K2TiHF7 in P21/m was studied in DFT (r2SCAN), where its electrons per atom (filled shells, K 3p) equals 6.0, its band centre from the valence band top (filled shells, K 3p) equals -8.73 eV, its electrons per atom (filled shells, Ti 3d) equals 1.7, its band centre from the valence band top (filled shells, Ti 3d) equals -2.32 eV, its electrons per atom (filled shells, H 1s) equals 0.3 and its band centre from the valence band top (filled shells, H 1s) equals -4.91 eV.
Zr10In3Bi3 in P-62m was studied in DFT (r2SCAN), where its quadrupole coupling size (Bi) equals 242 MHz and its highest NQR line (Bi) equals 37.8 MHz.
La2CuAg3Sn4 in P-4m2 was studied in DFT (r2SCAN), where its quadrupole coupling size (Cu) equals 6.11 MHz and its highest NQR line (Cu) equals 3.06 MHz.
Nb2CSb MAX phase was studied in DFT (r2SCAN), where its density equals 8.309 g/cm³, its mean distance to the nearest neighbour equals 2.400 Å, its lattice constant a equals 3.385 Å, its lattice constant c equals 12.87 Å and its mean distance from the Nb site to its 3 nearest neighbours equals 2.236 Å. In the lab, it shows a = 3.329, c = 13.21 Å (powder, X-ray diffraction).
The point defect Al(Ge) in SnGe3O8 in Immm (4f position, fractional coordinates 0.25, 0.5, 0) was studied in r2SCAN with HSE06 band edges (remark: further charges may be stable), where its zero phonon line (electron capture at charge 0) equals 2.41 eV, its relaxation energy (electron capture at charge 0) equals 1.11 eV, its mean phonon energy (electron capture at charge 0) equals 62 meV, its lower bound on the Huang Rhys factor (electron capture at charge 0) equals 18.0, its classical barrier to nonradiative capture (electron capture at charge 0) equals 0.38 eV and its emission peak if radiative (electron capture at charge 0) equals 1.30 eV.
Within DFT (r2SCAN), Ba8PdAu2N in Cmmm is found to have a resistivity times mean free path along worst axis of 52.5 ×10⁻¹⁶ Ω m².
Within DFT (r2SCAN), AmZr2F11 in Ibam is found to have an energy of formation of -4.0 eV/atom.
Within PET-MAD-S 1.6+D3(BJ) (machine-learned potential), GaClBrI in P21/m is found to have a lowest optical phonon at the zone centre (negative if imaginary) of 28.59 cm⁻¹.
Within HSE06+BSE, indium orthoniobate in C2/m is found to have a binding energy of the lowest direct exciton of 1.036 eV, an energy of the lowest bright exciton of 4.567 eV and a refractive index at 589 nm with excitons of 2.158.
Within hybrid DFT (HSE06), the point defect Al(In) (11-fold site) in ScAuIn5 in P4/mmm (substitution level 1/20) is found to have a substitution energy of 0.1 eV.
Co2FeAl (110) deposited on CuInS2 (110) was studied in r2SCAN+rVV10, where its shortest distance across equals 2.20 Å and its interface dipole equals 0.26 eV.
Within SevenNet-0+D3(BJ) (machine-learned potential), a sheet of AsNbO4 in P-1 (1 layer) is found to have a cleavage energy of 0.4 J/m2.
CdGe2I6 in R-3 was studied in r2SCAN+rVV10, where its volume equals 36 Å³/atom.
YPS in Pnma was studied in Boltzmann equation in r2SCAN, where its share of the lattice thermal conductivity that is tunnelling between modes at 300 K by the Boltzmann equation in r2SCAN equals 3.43 %, its ratio of the best direction's lattice thermal conductivity to the worst's at 300 K by the Boltzmann equation in r2SCAN equals 2.40, its lattice thermal conductivity in its worst direction at 300 K by the Boltzmann equation in r2SCAN equals 3.63 W/(m K), its mean width of the phonons, as a share of their frequency, at 300 K by the Boltzmann equation in r2SCAN equals 0.93 % and its mean lattice thermal conductivity at 300 K by the Boltzmann equation in r2SCAN equals 6.47 W/(m K).
BaO (100) deposited on AlInN2 (010) [wurtzite (10-10)], lattice match 2 was studied in r2SCAN+rVV10, where its work of separation equals 1.08 J/m², its shortest distance across equals 2.17 Å and its interface dipole equals -2.51 eV.
Within r2SCAN+rVV10, CuAsS in R-3m is found to have a band centre from the Fermi level (filled shells, S 3p) of -3.64 eV.
LiEu2Al(CN2)4 in C2/c was studied in DFT (r2SCAN), where its nearest neighbours (C–N) equals 1.20 Å, its nearest neighbours (Al–N) equals 1.85 Å, its nearest neighbours (Li–N) equals 2.05 Å and its nearest neighbours (Eu–N) equals 2.50 Å.
Within r2SCAN+rVV10, Cd4TeSeS2 in I-42m is found to have a field gradient Vzz (S) of -2.56 ×10²¹ V/m², a field gradient's asymmetry (S) of 0.00, a quadrupole coupling size (S) of 4.29 MHz and a highest NQR line (S) of 2.15 MHz.
Within DFT (LDA), PtNi6Au in P4/mmm is found to have a density of states within about 0.2 eV of the Fermi level of 1.643 states/eV per atom, a spin polarisation near the Fermi level of -69.52 % and a largest spin moment on one atom of 0.615 μB.
Zr6Pd7Al16 in Fm-3m was studied in PBEsol+DMFT at 600 K with a fixed double counting, where its magnetic ions' share of the states at the poorer edge of the gap by DMFT, taken as 0 if there is no gap or a wide band sets it equals 0.00 %.
Within r2SCAN with HSE06 band edges, the point defect Se(S) in disodium tetrasulfide in I-42d (Wyckoff position 16e (0.03, 0.25, 0.3), at the chemical potential limit most favorable to the defect) (remark: further charges may be stable) is found to have a formation energy with Fermi level at valence band top (charge 0) of 0.11 eV.
amorphous As17Sb13Se55.3Te14.7 was studied in a learned potential (remark: the network and its density may be an artifact of the potential), where its density equals 4.822 g/cm³ and its number density equals 31.912 atoms/nm³.
CaSbTe2F in P4/nmm was studied in r2SCAN+rVV10, where its absorption of a small sphere in water (400 to 700 nm) equals 28 μm²/μm³ and its absorption of a small sphere in water (700 to 1350 nm) equals 3.5 μm²/μm³.
Ru4NiSi5 in C2/m was studied in hybrid DFT (HSE06), where its volume equals 12 Å³/atom.
Within hybrid DFT (HSE06), the (100) surface of MgZrSb in P4/nmm (10.8 Å film) is found to have a calculated band gap of 0.0 eV.
Within DFT (r2SCAN), the neutral point defect Va(Os) in Sr2TiOsO6 in Fm-3m (supercell of 40 atoms) is found to have a mean outward shift of the defect site's first shell of neighbours of 0.123 Å and a largest shift of a host atom of 0.264 Å.
MgZn3O4 in P-4m2 (+3% biaxial strain in the (001) plane) was studied in DFT (r2SCAN), where its strain normal to the (001) plane equals -4.973 %.
In3OCl7 in P3m1 was studied in r2SCAN+rVV10, where its energy above hull equals 62 meV/atom, its cohesive energy equals 3.28 eV/atom and its density equals 3.87 g/cm³.
Within DFT (r2SCAN), ZrSi2O6 (110) in C2/c is found to have a surface ionization energy of 7.2 eV.
HgCd3Te4 in P-4m2 was studied in r2SCAN+rVV10 (remark: without LO-TO splitting), where its top optical phonon equals 157 cm-1.
Within HSE06+D3, CuC2N3 in Cmcm (remark: doubtful) is found to have a hole mass (harmonic mean over directions) of 1.011 m_e.
Within r2SCAN+U, Rb6NpO6 in R-3 is found to have an energy above hull of 0.0 meV/atom and a density of 5.01 g/cm³.